rev-vdW-DF2 predicts that PtSnSe3 (P1, triclinic) (P1 order) has a calculated band-gap energy of 0.00 eV. HSE gives TlSmS2 (R-3m, rhombohedral) (remark: 4f levels left out) a calculated band-gap energy of 2.19 eV. HSE predicts that lead titanate (P21/m, monoclinic) (-1.5% biaxial strain in the (100) plane) has a calculated band-gap energy of 4.16 eV. WC predicts that Ba2Al (I4/mmm, tetragonal) has a calculated band-gap energy of 0.00 eV. HSE predicts that zinc germanium nitride (I-42d, tetragonal) (-0.5% biaxial strain in the (001) plane) has a calculated band-gap energy of 3.05 eV. As measured, unstrained ZnGeN2 (Pna21) has a band gap of 3.3 eV (approximate value). r²SCAN+D4 predicts that strontium selenogallate (I422, tetragonal) has a calculated band-gap energy of 2.21 eV. HSE predicts that Cs4BeAs2 (R-3m, rhombohedral) has a calculated band-gap energy of 1.47 eV. r²SCAN predicts that lutetium pyrosilicate (P-1, triclinic) has a calculated band-gap energy of 5.24 eV. As measured, Lu2Si2O7 (C2/m) has an optical gap of 7.15 eV (10 K, exciton peak in synchrotron VUV luminescence excitation). HSE gives Ba5GaBr5 (C2/m, monoclinic) a calculated band-gap energy of 0.00 eV. HSEsol predicts that TaNbMo (Imma, orthorhombic) has a calculated band-gap energy of 0.00 eV. HSE gives Pb27RhTi2O33 (P1, triclinic) a calculated band-gap energy of 1.21 eV. r²SCAN predicts that Hf2TaRh (P4/mmm, tetragonal) has a calculated band-gap energy of 0.00 eV.